First-principles data

DFT (r2SCAN) gives CaGd₂S₂F₄ (#139) a magnitude of C_Q(Gd) of 120 MHz, a highest NQR transition frequency for Gd of 59.8 MHz, an electric field gradient (EFG) V_zz at sulfur nuclei of -2.69 ×10²¹ V/m², a (V_xx − V_yy)/V_zz at the S site of 0.00, a magnitude of C_Q(S) of 4.52 MHz and a highest NQR transition frequency for S of 2.26 MHz.
Measurements on the interface of GaSb with InAs find a valence band offset of 0.51 eV (in size). hybrid DFT (HSE06) gives the cubic InAs(100)/cubic GaSb(100) interface, lattice match 2 a valence band step from the substrate to the film of -0.60 eV.
As measured, CsPbBr3 (Pnma) has an NQR frequency of 68.06 MHz (for Br, for ⁷⁹Br, the higher of two lines, at room temperature, by nuclear quadrupole resonance, on a powder). r2SCAN+rVV10 gives cubic caesium lead bromide an electric field gradient (EFG) V_zz at cesium nuclei of 0.00 ×10²¹ V/m², an electric field gradient (EFG) V_zz at lead nuclei of 0.00 ×10²¹ V/m², an electric field gradient (EFG) V_zz at bromine nuclei of 18.6 ×10²¹ V/m², a (V_xx − V_yy)/V_zz at the Br site of 0.00, a magnitude of C_Q(Br) of 139 MHz and a highest NQR transition frequency for Br of 69.5 MHz.
r2SCAN+U gives MgNiGe₂O₆ (#146) a bulk modulus B_0 of 202 GPa.